Formula	Symmetry	Case	experiment	Functional	Remark	Result
tetragonal GeSe2 (germanium diselenide)	I-42d, tetragonal	temperature: 300	-	Boltzmann equation in PET-MAD, on a structure that the potential relaxed and DFT didn't	-	relative coherence contribution to the lattice thermal conductivity at 300 K (BTE, machine-learned potential) 1.96 %; fractional four-phonon scattering rate Γ_4/Γ_tot of heat-carrying phonons at 300 K from the Boltzmann transport equation (BTE) using an ML interatomic potential 11.7 %; κ-weighted median phonon MFP (MLIP, BTE, 300 K) 31.8 nm; phonon thermal conductivity along a at 300 K from the BTE with MLIP force constants 3.59 W/m-K; MLIP-BTE κ_l ∥ b at 300 K 3.59 W/m-K; κ_L along c at 300 K (MLIP-BTE) 4.95 W/m-K
ZnSe (zinc(II) selenide)	-	diffusion of interstitial As, 1+ charge state	-	HSE06	-	migration energy (E_m) for three-dimensional transport 0.73 eV
tetragonal VMoO5 (vanadyl molybdate)	P4/n, tetragonal	-	ordered moment = 0.41 μB (for V, 2 K, neutron powder diffraction)	r2SCAN+U	-	maximum local magnetic moment 0.66 μB; saturation magnetization 0.00 T; energetic preference for ferromagnetism over the lowest-lying alternative ordering -13 meV per magnetic atom
cubic In1 Mg1	Fd-3m, cubic	-	-	r2SCAN, for the best-conducting or the mean polarisation	-	lowest plasmon excitation energy (polarization-averaged or polarized along the best-conducting direction) 11.35 eV
orthorhombic Mn1 Mo1 O6 Te1	P21212, orthorhombic	-	-	r2SCAN+U+rVV10 and HSE06	-	highest thickness-shear piezoelectric coupling K² 1.5 %; largest thin-film piezoelectric coefficient e_31,f 0.41 C/m2; max. energy harvesting FoM 0.9 GPa
Pm-3m Ti3AlN(100) contact to Fm-3m MgO(100)	-	-	-	r2SCAN+rVV10 with HSE06 band edges	this method failed a lab check: a barrier's change between two metals on one substrate	Schottky barrier to the conduction band 2.19 eV; Schottky barrier to the valence band 4.50 eV
trigonal K6 O1 Po2	P-3m1, trigonal	-	-	r2SCAN shifted to the HSE06 gap+SOC	-	RI (long-wavelength limit) 2.08; optical permittivity ε_opt 4.33; refractive index n (λ = 589 nm) 2.32; optical birefringence (λ → ∞) 0.016; Δn(589 nm) 0.039; optical absorption edge at 1 μm⁻¹ (direct transitions only) 1.78 eV
monoclinic Al3 B1 N1 P3	Cm, monoclinic	at 6 GPa	-	PBEsol	-	softest optical mode frequency at q = 0 (negative if unstable) 84.95 cm⁻¹